Formula, Space group, Theory, Remark, Result, lab value
monoclinic Zr2Sc2N3, #12, r²SCAN, -, average QTAIM atomic volume of Sc 9.9 Å3; average QTAIM atomic volume of Zr 17.1 Å3; average QTAIM atomic volume of N 13.6 Å3, -
Ba2YCu3O7, Pmmm, r²SCAN, "metallic, and in good metals electrons carry most of the heat", "Pugh ratio (K/G) 1.94; longitudinal sound velocity 5.76 km s⁻¹; transverse elastic wave velocity vt 3.19 km s⁻¹; mean acoustic wave velocity 3.55 km s⁻¹; Debye temperature θD 447 K; κL,min 1.2 W/m-K", "longitudinal speed of sound 4.2 km/s (ceramic, 300 K), transverse speed of sound 2.6 km/s (ceramic, 300 K), Debye temperature 430 K (approximate value)"
Pd(110)/ML InSe contact, -, r²SCAN+rVV10, -, unrelaxed separation energy per unit area 1.37 J m-2; interlayer spacing at the contact 1.95 angstrom; contact work function 4.80 eV, -
monoclinic CoP2O7, #4, r²SCAN+U shifted to the HSE06 gap, -, index of refraction at 589 nm 2.60, -
tetragonal perovskite VPbO3, -, r²SCAN, -, mean atomic volume 14 Å³ per atom, "volume 13.49 Å³/atom (293 K, diffraction)"
cubic TaFeF6, #225, PBEsol, -, bulk elastic modulus 75 GPa, -
tetragonal BiZn2Au2, #139, r²SCAN, -, real part of the relative permittivity at 633 nm -16; imaginary part of the relative permittivity at 633 nm 23, -
tetragonal Nb2MgBi2O9, #139, r²SCAN+rVV10, -, net spin moment 0.0 μB/atom, -